DFT-r2SCAN predicts that Ba2 Cu3 Pd1 (space group No. 69) has an absorptive part of the interband relative permittivity at 3 eV of 9.0 and an absorptive part of the interband relative permittivity at 5 eV of 3.4.

r²SCAN+rVV10 and r²SCAN gives Ag2 Cd1 Se1 Si1 Te3 (space group No. 8) (remark: signs depend on the cell's orientation) a piezoelectric stress coefficient e11 of 0.06 C m⁻², a piezoelectric stress coefficient e12 of -0.06 C m⁻², a piezoelectric stress coefficient e13 of -0.02 C m⁻², a piezoelectric stress coefficient e15 of -0.15 C m⁻², a piezoelectric stress coefficient e24 of 0.13 C m⁻² and a piezoelectric stress coefficient e26 of 0.02 C m⁻².

DFT-r2SCAN predicts that Mo1 Si4 Zr5 (space group No. 83) has a bulk resistivity at room temperature of 21 μΩ cm.

DFT-r2SCAN gives Hf1 Pd1 Si1 (space group No. 62) an atomic volume of 16 Å³ per atom. Experimentally, it has a volume of 16.05 Å³/atom (diffraction).

DFT-r2SCAN predicts that Sc3RuPt2 (space group P4/mmm) has an electronic DOS at the Fermi energy of 0.33 per eV per atom.

DFT-r2SCAN gives Ti3Pd3Ge2Si (space group P-62m) (remark: metallic, and in good metals electrons carry most of the heat) a bulk-to-shear modulus ratio of 2.21, a longitudinal wave speed cL of 5.92 km s⁻¹, a shear-wave speed cs of 3.15 km s⁻¹, an average speed of sound of 3.52 km s⁻¹, a ΘD of 423 K and a minimal lattice thermal conductivity (k_min) of 1.1 W m-1 K-1.

DFT-HSE06 gives Au1 Ba4 Cu2 (space group No. 1) (atomic ordering with Cm symmetry) a calculated band gap Eg of 0.0 eV.

r²SCAN with HSE06 band edges predicts that Mn_Mo in aluminum molybdate (Al2Mo3O12) (space group No. 60) (Wyckoff position 8d at (0.15, 0.1, 0.38), chemical potential limit that minimizes the defect formation energy) has a defect formation energy with EF halfway between the VBM and CBM of 2.80 eV.

r²SCAN+rVV10 gives Br1 I2 K5 O1 (space group No. 71) a calculated band gap Eg of 1.8 eV.

DFT-r2SCAN gives La3MgAl2O9 (space group P-3m1) a real permittivity ε′ at 633 nm of 2.7 and an ε″(633 nm) of 0.17.

r²SCAN with HSE06 band edges gives N_O in Ag1 As1 Mg1 O4 (space group No. 82) (chemical potential limit: equilibrium with host decomposition phases) (remark: further charges may be stable) a defect formation energy with EF halfway between the VBM and CBM of 4.32 eV.

DFT-r2SCAN predicts that Cr1 Mn1 Nb1 Ta1 (space group No. 216) has a formation energy from the elements of 0.0 eV/atom.